Simulation summary

Crystal, Space group, System, Theory, Remark, Result, experiment
LaRh5Si2 (lanthanum rhodium silicide), Immm, -, r2SCAN, -, volume-specific absorption cross-section σ_abs/V of a small sphere in H₂O (400–700 nm) 14 μm²/μm³; volume-specific absorption cross-section σ_abs/V of a small sphere in H₂O (700–1350 nm) 4.4 μm²/μm³, -
monoclinic ferroelectric tin hypothiodiphosphate, -, -, r²SCAN+rVV10, -, Sn phonon band center 75 cm-1; P phonon band center 406 cm-1; S phonon band center 232 cm-1, -
Ba3Tm2O5Cl2, I4/mmm, -, PBEsol, -, unit-cell parameter a 4.335 Å; cell parameter along the c axis 24.62 Å, "a = 4.36, c = 24.567 Å (single crystal, 200 K, single-crystal X-ray diffraction)"
AcPaMo2O8 (actinium protactinium molybdenum oxide), I-4, -, r²SCAN+U, -, average electron effective mass 5.50 m₀, -
ordered Hf1.5Zr0.5CSe, P3m1, -, r2SCAN, -, density of states at the Fermi energy 0.16 per eV per atom, -
Na2CuO2 (sodium copper oxide), Cmc21, -, r²SCAN+DMFT at 600 K with no U on the anions, "as a metal, which may be false", visible light transmittance of a 10 nm film (DMFT) 59.3 %; DMFT-calculated reflectivity R at λ = 633 nm 27 %; paramagnetic gap from the DMFT optics calculation 0.0 eV, -
Zr4RhPdP2 (zirconium rhodium palladium phosphide), Pm, -, PBEsol, -, enthalpy of formation -1.1 eV/atom, -
Cr23C6 (chromium carbide), Fm-3m, "Au_Cr (4-fold site), 1 in every 23 substituted", PBEsol, -, DOS within ~0.4 eV of EF 0.866 states/eV per atom, -
Mo3InS3, P63/m, "(0001) surface, 8.8 Å film", HSE06, -, vacuum work function 4.6 eV, -
Ca2BN2F, Pnma, -, r2SCAN, without LO-TO splitting, ω_max(Γ) 1827 cm-1, -
Ta2TeO8, C2/m, -, r²SCAN shifted to the HSE06 gap, -, 589 nm refractive index along an indicatrix axis inclined at 37° to a 1.89; refractive index along the b axis at 589 nm 1.90; refractive index at 589 nm at 46° to the c axis 2.01, -
divanadium pentasulfide, P21/m, (001) in-plane biaxial strain of -0.5%, r²SCAN+D3(BJ), -, lowest Γ-point phonon frequency excluding acoustic modes (imaginary reported as negative) 76.97 cm-1, -
K4U3Si4O17, C2/m, -, r²SCAN+U shifted to the HSE06 gap, -, theoretical onset–gap separation (E_onset − E_gap) 0.27 eV; direct optical absorption onset E_onset at 10 μm⁻¹ 2.91 eV; α_dir(589 nm) 0.00 per μm; photovoltaic efficiency limit of a 0.5 μm film from direct optical transitions 4.2 %, -
intermetallic Au13Al2, P-1, -, r2SCAN, -, avg. Bader vol. (Au) 19.0 Å³; avg. Bader vol. (Al) 6.0 Å³, -
KCdSb (potassium cadmium antimonide), P4/nmm, -, r²SCAN with spin-orbit coupling, -, band gap calculated with r2SCAN including spin-orbit coupling 0.00 eV, -
intermetallic YSn5, Pmmn, -, r2SCAN, -, density of states at the Fermi energy 0.45 per eV per atom, -
Fr5HBr4, I4/mmm, -, r²SCAN+rVV10 shifted to the HSE06 gap, -, long-wavelength refractive index 1.67; ε∞ 2.78; optical constant n at 589 nm 1.70; birefringence in the long-wavelength limit 0.002; birefringence value (Δn) at λ = 589 nm 0.006; Abbe number 25, -
Rb4Mg3VF12 (rubidium magnesium vanadium fluoride), Im-3m, -, r²SCAN + SOC, -, μ_orb of V (spins ∥ a) -0.026 Bohr magnetons, -
Na3As (0001)/Ba3P2O8 (0001) junction, -, -, r²SCAN+rVV10 with HSE06 band edges, -, valence band lineup (Na3As measured from Ba3P2O8) 4.10 eV; conduction band lineup (Na3As measured from Ba3P2O8) -2.24 eV, -
intermetallic Zn2Ga4Al, R-3m, -, r2SCAN, -, theoretical E_gap 0.0 eV, -
NaAlSe2 (sodium aluminum selenide), I-42d, in the unit cell of AgAlSe2, mBEEF, -, theoretical smallest direct gap 4.189 eV, -
RhIrZnGe (rhodium iridium zinc germanide), F-43m, -, r2SCAN, -, number of 4s electrons per germanium atom in filled states 1.4; centroid of the occupied Ge 4s PDOS (EF = 0) -10.47 eV; number of 4p electrons per germanium atom in filled states 2.9; centroid of the occupied Ge 4p PDOS (EF = 0) -5.59 eV, -
platinum(IV) sulfide, R-3m, "As_S, Δμ at the growth limit of lowest defect ΔHf", r²SCAN+rVV10 with HSE06 band edges, further charges may be stable, defect formation energy of the 0 charge state for EF at the valence band edge 1.38 eV; defect formation energy of the -1 charge state for EF at the valence band edge 2.25 eV, -
intermetallic Cu5Sn, F-43m, -, r2SCAN, -, enthalpy of formation 0.1 eV/atom, -
intermetallic TaCu(100) surface, P4/nmm, 11.1 Å thick film, AM05, -, DOS within ~0.2 eV of EF 0.760 states/eV per atom, -
HfNH, F-43m, absolute temperature 300 K, r2SCAN, -, cubic-to-harmonic force ratio in percent at classical thermal displacements 17; percent of heat-carrying phonon scattering due to four-phonon processes 6; tunnelling contribution as a percentage of thermal conductivity 0.00, -
intermetallic Cr3FeAl2, P4mm, -, r2SCAN, -, number of 3d electrons per chromium atom in filled states 5.2; centroid of the occupied Cr 3d PDOS (EF = 0) -2.42 eV; number of 3d electrons per iron atom in filled states 6.7; centroid of the occupied Fe 3d PDOS (EF = 0) -3.25 eV; number of 3p electrons per aluminum atom in filled states 2.4; centroid of the occupied Al 3p PDOS (EF = 0) -3.79 eV, -
Ba2HfTiSe6, R-3m, -, r²SCAN+rVV10, -, DOS at the Fermi level (SOC included) 0.04 per eV per atom, -
C20H15N2OP, P-1, -, r²SCAN+rVV10 shifted to the HSE06 gap, -, long-wavelength refractive index 1.80; ε∞ 3.24; optical constant n at 589 nm 1.85; birefringence in the long-wavelength limit 0.196; birefringence value (Δn) at λ = 589 nm 0.232; Abbe number 20, -
Ba3ZnO4, R-3c, electrons, r²SCAN + SOC, -, max. power factor/τ (T = 300 K) 8.7 ×10¹⁰ W/(m K² s); max. power factor/τ (T = 600 K) 21 ×10¹⁰ W/(m K² s); max. power factor/τ (T = 900 K) 33 ×10¹⁰ W/(m K² s), -
Ba4PdSi3, Pmm2, -, r2SCAN, -, "CIELAB lightness 71; CIELAB a* (+ red, − green) 0.00; b* value 2; chroma in the CIE L*a*b* colour space 2", -
ordered Mg0.75Cd0.25Se, P-43m, "As_Se, 1 in every 16 substituted", MACE-MPA-0 (machine-learned potential), -, ΔE_sub 1.8 eV, -